[r2SCAN] CaNi2Zn3 [P6/mmm, #191]: E_hull = 19 meV/atom, cohesive energy (E_coh) = 2.93 eV/atom, DOS(EF) = 0.46 per eV per atom, unrenormalized Sommerfeld coefficient γ0 = 6.54 mJ/(mol K²), ρ_calc = 6.36 g/cc
[r2SCAN] VWSn [I4/mmm, #139]: E_hull = 87 meV/atom, cohesive energy (E_coh) = 5.31 eV/atom, DOS(EF) = 0.53 per eV per atom, unrenormalized Sommerfeld coefficient γ0 = 3.75 mJ/(mol K²), ρ_calc = 10.88 g/cc, SOC-corrected formation energy = -0.001 eV/atom
[r2SCAN] Sc2RhPd [P4/mmm, #123]: E_hull = 6 meV/atom, cohesive energy (E_coh) = 5.38 eV/atom, DOS(EF) = 0.52 per eV per atom, unrenormalized Sommerfeld coefficient γ0 = 4.88 mJ/(mol K²), ρ_calc = 7.22 g/cc
[r2SCAN] BaNiAu11 [C2/m, #12]: E_hull = 34 meV/atom, cohesive energy (E_coh) = 3.61 eV/atom, DOS(EF) = 0.32 per eV per atom, unrenormalized Sommerfeld coefficient γ0 = 9.8 mJ/(mol K²), ρ_calc = 15.77 g/cc, SOC-corrected formation energy = -0.195 eV/atom
[r2SCAN] YCoSn3 [I4mm, #107]: E_hull = 133 meV/atom, cohesive energy (E_coh) = 3.98 eV/atom, DOS(EF) = 0.33 per eV per atom, unrenormalized Sommerfeld coefficient γ0 = 3.90 mJ/(mol K²), ρ_calc = 7.32 g/cc, SOC-corrected formation energy = -0.251 eV/atom
[r2SCAN] Sc4Rh2Cu [R-3m]: E_hull = 42 meV/atom, cohesive energy (E_coh) = 5.07 eV/atom, DOS(EF) = 0.62 per eV per atom, unrenormalized Sommerfeld coefficient γ0 = 10.22 mJ/(mol K²), ρ_calc = 5.71 g/cc
[r2SCAN] Ba4La2Cu7O15 [Cmmm]: E_hull = 2 meV/atom, cohesive energy (E_coh) = 5.01 eV/atom, DOS(EF) = 0.20 per eV per atom, unrenormalized Sommerfeld coefficient γ0 = 12.9 mJ/(mol K²), ρ_calc = 6.47 g/cc
[r2SCAN] GdNi2Hg [Pmma]: E_hull = 0.0 meV/atom, cohesive energy (E_coh) = 3.82 eV/atom, DOS(EF) = 0.66 per eV per atom, unrenormalized Sommerfeld coefficient γ0 = 6.24 mJ/(mol K²), ρ_calc = 11.3 g/cc, SOC-corrected formation energy = -0.409 eV/atom
[r2SCAN] Sc8Ge3SeS4 [R-3m, #166]: E_hull = 13 meV/atom, cohesive energy (E_coh) = 5.30 eV/atom, DOS(EF) = 0.24 per eV per atom, unrenormalized Sommerfeld coefficient γ0 = 9.1 mJ/(mol K²), ρ_calc = 4.21 g/cc
[r2SCAN] WFeIr2 [Pmmm, #47]: E_hull = 55 meV/atom, cohesive energy (E_coh) = 6.95 eV/atom, DOS(EF) = 0.58 per eV per atom, unrenormalized Sommerfeld coefficient γ0 = 5.48 mJ/(mol K²), ρ_calc = 18.37 g/cc, SOC-corrected formation energy = -0.225 eV/atom
[r2SCAN] Ti2TaPt [Ama2, #40]: E_hull = 0.0 meV/atom, cohesive energy (E_coh) = 6.40 eV/atom, DOS(EF) = 0.70 per eV per atom, unrenormalized Sommerfeld coefficient γ0 = 6.64 mJ/(mol K²), ρ_calc = 12.05 g/cc, SOC-corrected formation energy = -0.659 eV/atom
[r2SCAN] ScTaN2 [P6_3/mmc, #194]: E_hull = 0.0 meV/atom, cohesive energy (E_coh) = 7.26 eV/atom, DOS(EF) = 0.007 per eV per atom, unrenormalized Sommerfeld coefficient γ0 = 0.064 mJ/(mol K²), ρ_calc = 9.83 g/cc, SOC-corrected formation energy = -1.861 eV/atom
[r2SCAN] Sc4Hf3TiN8 [R-3m]: E_hull = 16 meV/atom, cohesive energy (E_coh) = 6.98 eV/atom, DOS(EF) = 0.26 per eV per atom, unrenormalized Sommerfeld coefficient γ0 = 9.8 mJ/(mol K²), ρ_calc = 8.11 g/cc, SOC-corrected formation energy = -2.093 eV/atom
[r2SCAN] Y7Ru6Sn23 [P-3m1, #164]: E_hull = 0.0 meV/atom, cohesive energy (E_coh) = 4.42 eV/atom, DOS(EF) = 0.38 per eV per atom, unrenormalized Sommerfeld coefficient γ0 = 32.4 mJ/(mol K²), ρ_calc = 7.86 g/cc, SOC-corrected formation energy = -0.485 eV/atom
[r2SCAN] tungsten mononitride (WN) [Pnma, #62]: E_hull = 215 meV/atom, cohesive energy (E_coh) = 6.64 eV/atom, DOS(EF) = 0.35 per eV per atom, unrenormalized Sommerfeld coefficient γ0 = 1.66 mJ/(mol K²), ρ_calc = 16.17 g/cc, SOC-corrected formation energy = -0.235 eV/atom [expt.: WN (phase not stated): density 15940 kg/m³; WN (δ, WC-type, P-6m2): formation enthalpy -24.5 kJ/mol (298 K)]
[r2SCAN] BaAlV2O8 [P-3m1]: E_hull = 92 meV/atom, cohesive energy (E_coh) = 5.88 eV/atom, DOS(EF) = 0.41 per eV per atom, unrenormalized Sommerfeld coefficient γ0 = 11.6 mJ/(mol K²), ρ_calc = 3.64 g/cc
[r2SCAN+rVV10] Y6BiSb3Te2 [C2/m, #12]: E_hull = 2 meV/atom, cohesive energy (E_coh) = 4.95 eV/atom, DOS(EF) = 0.32 per eV per atom, unrenormalized Sommerfeld coefficient γ0 = 8.9 mJ/(mol K²), ρ_calc = 6.36 g/cc, SOC-corrected formation energy = -1.448 eV/atom
[r2SCAN] Ca2Ag3Zn [Fmmm]: E_hull = 33 meV/atom, cohesive energy (E_coh) = 2.64 eV/atom, DOS(EF) = 0.48 per eV per atom, unrenormalized Sommerfeld coefficient γ0 = 6.72 mJ/(mol K²), ρ_calc = 5.65 g/cc
[r2SCAN] La8In3Ga [Cmc2_1, #36]: E_hull = 7 meV/atom, cohesive energy (E_coh) = 3.95 eV/atom, DOS(EF) = 0.98 per eV per atom, unrenormalized Sommerfeld coefficient γ0 = 27.8 mJ/(mol K²), ρ_calc = 6.55 g/cc
[r2SCAN] HfZrPt [Pnma, #62]: E_hull = 0.0 meV/atom, cohesive energy (E_coh) = 6.75 eV/atom, DOS(EF) = 0.62 per eV per atom, unrenormalized Sommerfeld coefficient γ0 = 4.41 mJ/(mol K²), ρ_calc = 12.51 g/cc, SOC-corrected formation energy = -0.858 eV/atom
[r2SCAN] Rh5CuIn4 [P4/mmm]: E_hull = 24 meV/atom, cohesive energy (E_coh) = 4.47 eV/atom, DOS(EF) = 0.39 per eV per atom, unrenormalized Sommerfeld coefficient γ0 = 9.3 mJ/(mol K²), ρ_calc = 10.97 g/cc
[r2SCAN] Ca3Pd4Sb4 [Immm, #71]: E_hull = 2 meV/atom, cohesive energy (E_coh) = 3.89 eV/atom, DOS(EF) = 0.37 per eV per atom, unrenormalized Sommerfeld coefficient γ0 = 9.6 mJ/(mol K²), ρ_calc = 7.04 g/cc, SOC-corrected formation energy = -0.901 eV/atom
[r2SCAN+U] Ag2CuO2 [Immm, #71]: E_hull = 49 meV/atom, DOS(EF) = 0.13 per eV per atom, unrenormalized Sommerfeld coefficient γ0 = 1.50 mJ/(mol K²), ρ_calc = 8.00 g/cc
[r2SCAN] β-divanadium nitride (V2N) [P-31m, #162]: E_hull = 0.0 meV/atom, cohesive energy (E_coh) = 5.80 eV/atom, DOS(EF) = 0.51 per eV per atom, unrenormalized Sommerfeld coefficient γ0 = 3.63 mJ/(mol K²), ρ_calc = 6.21 g/cc [expt.: density 5.99 g/cm³ (specific gravity)]
[r2SCAN+rVV10] SrLa3Bi4 [P2/c, #13]: E_hull = 54 meV/atom, cohesive energy (E_coh) = 4.28 eV/atom, DOS(EF) = 0.59 per eV per atom, unrenormalized Sommerfeld coefficient γ0 = 11.04 mJ/(mol K²), ρ_calc = 7.52 g/cc, SOC-corrected formation energy = -1.206 eV/atom
[r2SCAN] Sc3BiPO [P2_1/m, #11]: E_hull = 95 meV/atom, cohesive energy (E_coh) = 5.29 eV/atom, DOS(EF) = 0.47 per eV per atom, unrenormalized Sommerfeld coefficient γ0 = 6.60 mJ/(mol K²), ρ_calc = 5.08 g/cc, SOC-corrected formation energy = -1.845 eV/atom
[r2SCAN] Sr8In2Ge [C2/m]: E_hull = 38 meV/atom, cohesive energy (E_coh) = 2.48 eV/atom, DOS(EF) = 0.35 per eV per atom, unrenormalized Sommerfeld coefficient γ0 = 9.0 mJ/(mol K²), ρ_calc = 3.81 g/cc
[r2SCAN] PdAu3 [Pmmn, #59]: E_hull = 13 meV/atom, cohesive energy (E_coh) = 3.67 eV/atom, DOS(EF) = 0.28 per eV per atom, unrenormalized Sommerfeld coefficient γ0 = 2.68 mJ/(mol K²), ρ_calc = 17.17 g/cc, SOC-corrected formation energy = -0.087 eV/atom [expt.: PdAu3 (alloy, Fm-3m): formation enthalpy -32 kJ/mol (298 K, direct reaction calorimetry)]
[r2SCAN] Zr4Nb2C3S3 [C2/c]: E_hull = 20 meV/atom, cohesive energy (E_coh) = 6.96 eV/atom, DOS(EF) = 0.37 per eV per atom, unrenormalized Sommerfeld coefficient γ0 = 10.4 mJ/(mol K²), ρ_calc = 6.35 g/cc
[r2SCAN+rVV10] Nb2NiS6 [C2/m, #12]: E_hull = 14 meV/atom, cohesive energy (E_coh) = 5.07 eV/atom, DOS(EF) = 0.17 per eV per atom, unrenormalized Sommerfeld coefficient γ0 = 3.60 mJ/(mol K²), ρ_calc = 4.25 g/cc
[r2SCAN+rVV10] CuGaCr4Te8 [F-43m]: E_hull = 0.0 meV/atom, cohesive energy (E_coh) = 3.43 eV/atom, DOS(EF) = 0.08 per eV per atom, unrenormalized Sommerfeld coefficient γ0 = 2.7 mJ/(mol K²), ρ_calc = 6.28 g/cc, SOC-corrected formation energy = -0.412 eV/atom
[r2SCAN] Ti4Nb2Al3C3 [C2/c, #15]: E_hull = 8 meV/atom, cohesive energy (E_coh) = 6.18 eV/atom, DOS(EF) = 0.38 per eV per atom, unrenormalized Sommerfeld coefficient γ0 = 10.9 mJ/(mol K²), ρ_calc = 4.87 g/cc